First-principles data

## Ti₄C₃As [P6₃/mmc]
r²SCAN results
incompressibility: 214 GPa

## Rh₃ScB₂ [P6/mmm]
r²SCAN results
incompressibility: 233 GPa

## Ti₂Se₂S [R3̄m]
r2SCAN+rVV10 results
incompressibility: 51 GPa

## Pb₂STe [C2/m]
r²SCAN results
incompressibility: 47 GPa

## GaPt₆Ba₂As [R3̄m]
r²SCAN results
incompressibility: 114 GPa

## BaB6 [Pm-3m]
revPBE results
incompressibility: 139 GPa

## BiAu₃ [Pmmn]
MACE-MPA-0 (machine-learned potential) results
incompressibility: 89 GPa

## GaCuC₄P₃N [R3m]
PBEsol results
remark: doubtful: it relaxed to a cell whose proportions differ from the given one's by over 8%
incompressibility: 14 GPa

## W₅N₆ [P6₃/mcm]
r²SCAN results
incompressibility: 353 GPa

## Fe₈Mo₃Ti [P3m1]
r²SCAN results
incompressibility: 182 GPa

## GaRhCaBa [R3m]
r2SCAN+rVV10 results
incompressibility: 27 GPa

## W6Ru7 [R-3m]
PET-OMat-S (machine-learned potential) results
incompressibility: 282 GPa

## Sb₄Se₄BrCl₃ [P3m1]
rVV10 results
incompressibility: 28 GPa

## Hf2NbFe [P4/mmm]
r²SCAN results
incompressibility: 139 GPa

## Pb4SSe2Te [P2/m]
PBEsol results
incompressibility: 52 GPa

## SnO [P31c]
r2SCAN+rVV10 results
incompressibility: 46 GPa
lab value: SnO (P4/nmm): bulk modulus 35 GPa (powder, energy-dispersive X-ray diffraction under pressure)

## Mg5Ag4Zn2 [P-1]
r²SCAN results
incompressibility: 67 GPa

## CuSi₂Sb₃ [Cc]
r²SCAN results
incompressibility: 62 GPa

## K4P3 [Cmcm]
r2SCAN+rVV10 results
incompressibility: 21 GPa

## Sr4CaZn [P4/mmm]
r²SCAN results
incompressibility: 16 GPa

## SnNb₂C MAX phase [P6₃/mmc]
r²SCAN results
incompressibility: 171 GPa
lab value: bulk modulus 180 GPa (MAX phase)

## Zn₂Ba [C2/c]
r²SCAN results
incompressibility: 31 GPa

## PtNiY [Imma]
r²SCAN results
incompressibility: 155 GPa

## Al₄NiLa₂Si₂ [I4/mmm]
MACE-MPA-0 (machine-learned potential) results
incompressibility: 76 GPa